Ag8B3C (Pm-3m)
functional: HSE06
calculated electronic band gap: 0.00 eV

MgSr$_2$B$_2$O$_6$ (#12)
functional: PBEsol+D3(BJ)
calculated electronic band gap: 4.66 eV
experiment: optical gap 7.21 eV (single crystal, UV cut-off edge in transmission)

rubidium potassium zinc phosphide (Rb$_2$K$_2$ZnP$_2$) (#166), [1$\bar{1}$00] axis strained by +3.6%, remaining dimensions unchanged
functional: RS-DDH
calculated electronic band gap: 1.80 eV

Rh-Fe-Al compound Rh$_2$FeAl (#123)
functional: HSE06
calculated electronic band gap: 0.00 eV

V-Pt compound V$_3$Pt$_5$ (#123)
functional: HSE06
calculated electronic band gap: 0.00 eV

barium magnesium silicide (Ba$_2$Mg$_3$Si$_4$) (#12)
functional: r²SCAN
calculated electronic band gap: 0.00 eV

magnesium mercury selenide (Mg$_2$HgSe$_3$) (#36)
functional: DD-RSH-CAM with spin-orbit coupling
calculated electronic band gap: 2.88 eV

VIrGa (P-62m), (10-10) surface, 6.2 Å film
functional: PBEsol
calculated electronic band gap: 0.00 eV

ternary skutterudite Rh$_2$Ge$_3$S$_3$ (#148)
functional: HSE06
calculated electronic band gap: 1.12 eV

Sc-W-Ni compound Sc$_2$WNi$_9$ (#123)
functional: r²SCAN
calculated electronic band gap: 0.00 eV

MnSbTe (#14)
functional: HSE06
calculated electronic band gap: 0.00 eV

PbSiN$_2$ (#122), in the unit cell of CaSiN$_2$
functional: r²SCAN+rVV10
calculated electronic band gap: 0.69 eV

hafnium titanium silicide (HfTiSi) (#129)
functional: HSE06
calculated electronic band gap: 0.00 eV

cesium thallium phosphide (Cs$_2$TlP) (#44)
functional: r²SCAN+rVV10
calculated electronic band gap: 0.54 eV

ScTbGe$_2$O$_7$ (#5)
functional: HSE06
remark: 4f levels left out
calculated electronic band gap: 5.87 eV

Ca2SnGeTe4 (Cm)
functional: evGW0
calculated electronic band gap: 0.97 eV

Ni-Rh-Pt compound NiRh$_2$Pt$_5$ (#69)
functional: r²SCAN
calculated electronic band gap: 0.00 eV

K2CdGeSe4 (I-42m)
functional: r²SCAN+rVV10
calculated electronic band gap: 2.07 eV

cobalt niobium sulfide (Co$_2$NbS$_3$) (#11)
functional: HSE06
calculated electronic band gap: 0.28 eV

lanthanum zinc tin oxide (La$_2$ZnSnO$_6$) (#148)
functional: r²SCAN
calculated electronic band gap: 3.74 eV

Mg$_2$SeS (#166)
functional: HSE06
calculated electronic band gap: 2.89 eV

calcium telluride (CaTe) (#194)
functional: DD-r²SCANH
calculated electronic band gap: 2.87 eV
experiment: CaTe (Fm-3m): optical gap 4.1 eV

C$_{16}$H$_{16}$N$_4$ (#2)
functional: r²SCAN+rVV10
calculated electronic band gap: 2.62 eV

lithium gallium aluminum oxide (Li$_4$GaAl$_3$O$_8$) (#166)
functional: HSE06
calculated electronic band gap: 7.47 eV

magnesium cadmium zinc selenide (MgCd$_2$ZnSe$_4$) (#6), under 2 GPa pressure
functional: HSE06
calculated electronic band gap: 2.18 eV

C24H30Ho2O18P6 (P-1)
functional: HSE06
remark: 4f levels left out
calculated electronic band gap: 4.91 eV

EuMoP$_2$O$_8$ (#2)
functional: HSE06
calculated electronic band gap: 0.00 eV

TiSiC$_2$ (#115)
functional: HSE12s
calculated electronic band gap: 1.03 eV

Ta2O5 (Pmmn), -0.5% uniaxial strain along [100]
functional: HSE06
calculated electronic band gap: 3.60 eV
experiment: unstrained Ta2O5 (orthorhombic): band gap 4.1 eV

palladium nickel indium antimonide (PdNi$_2$InSb) (#156), ε$_{biax}$ = +3% in the (0001) plane, all other strains zero
functional: HSE06
calculated electronic band gap: 0.00 eV

Al$_8$GeO$_{14}$ (#26)
functional: HSE06
calculated electronic band gap: 3.87 eV

GaBNAs (#187), ε$_{biax}$ = +1% in the (0001) plane, all other strains zero
functional: B3PW91
calculated electronic band gap: 0.88 eV